{"formula": "BaPr2NiO5 (Immm, 18 atoms per cell, diffraction)", "source": "measured", "unit cell volume [Å³]": 267.4}
{"formula": "Sr2RuO4 (K2NiF4 type, I4/mmm, Z = 2)", "source": "measured", "unit cell volume [Å³]": 191.1}
{"formula": "NdH4C6N2O7 (C2/c, 160 atoms per cell, 173 K, diffraction)", "source": "measured", "unit cell volume [Å³]": 1892}
{"formula": "Al2Ru (Fddd, Z = 8, powder, X-ray Rietveld refinement)", "source": "measured", "unit cell volume [Å³]": 332}
{"formula": "NaTi2Al5O12 (Pbam, 40 atoms per cell, diffraction)", "source": "measured", "unit cell volume [Å³]": 411.3}
{"formula": "DyC4O12N3H10 (P-1, Z = 2, 296 K, diffraction)", "source": "measured", "unit cell volume [Å³]": 596.5}
{"formula": "SbCrS3 (Pnma, 20 atoms per cell, diffraction)", "source": "measured", "unit cell volume [Å³]": 403.6}
{"formula": "NaPrTe2 (alpha-NaFeO2 type, rhombohedral, R-3m, hexagonal axes, 12 atoms per cell, 300 K, synchrotron powder XRD)", "source": "measured", "unit cell volume [Å³]": 399.6}
{"formula": "LiNbO3 (R3c, hexagonal axes, 30 atoms per cell, 293 K, diffraction)", "source": "measured", "unit cell volume [Å³]": 318.7}
{"formula": "LaSiRu (P4/nmm, 6 atoms per cell, diffraction)", "source": "measured", "unit cell volume [Å³]": 125.5}
{"formula": "Ba2YIrO6 (cubic ordered double perovskite, Fm-3m, 40 atoms per cell, 2.8 K, neutron powder diffraction)", "source": "measured", "unit cell volume [Å³]": 580.6}
{"formula": "C7H9ClNO (P-1, 38 atoms per cell, 200 K, diffraction)", "source": "measured", "unit cell volume [Å³]": 366.3}